DFT results

Formula	Space group	System	Theory	Remark	V/N [Å3/atom]	experiment
HgLiCsTe2	I-4m2, no. 119	-	r2SCAN+rVV10	-	33.2	-
AlCuBa	Pnma, no. 62	-	r2SCAN	-	27.6	-
MnSn3	P-1	-	r2SCAN	-	24.2	-
Pt3IrSr2As4	P-4m2, no. 115	-	r2SCAN	-	19.7	-
Pt8CuCo	Cmmm, no. 65	-	r2SCAN+rVV10	-	14.4	-
Cd2Yb	P6_3/mmc, no. 194	-	r2SCAN	-	24.1	-
1T-PtS2	-	-	vdW-DF-cx	doubtful: it relaxed to a cell whose proportions differ from the given one's by over 8%	17.3	volume = 18.26 Å³/atom (diffraction)
HgTl3Na3Cl8	R-3m, no. 166	-	r2SCAN+rVV10	-	27.6	-
CdTe	-	+0.5% axial strain in the [111] direction	Stillinger-Weber (force field)	-	34.1	unstrained CdTe (F-43m): volume = 34.01 Å³/atom (diffraction)
ErPt3	Pm-3m	-	r2SCAN	-	16.8	volume = 16.63 Å³/atom (diffraction)
CuLaO2	P6_3/mmc, no. 194	+0.5% biaxial strain parallel to (0001)	AM05	-	18.1	unstrained CuLaO2 (R-3m): volume = 18.10 Å³/atom (diffraction)
SnAg2PbS4	I222, no. 23	-	PET-OMAD-S (machine-learned potential)	doubtful: it relaxed to a cell whose proportions differ from the given one's by over 8%	22.8	-
BeTe	F-43m	-	revPBE0	-	22.7	-
TiPd2	I4/mmm	+2% uniaxial strain along [100]	r2SCAN	-	15.2	-
In2Ir2Mg	Immm, no. 71	-	r2SCAN	-	18.1	-
HgZn3Se2Te2	R3m	+1% uniaxial strain along [1-100]	r2SCAN	-	27.3	-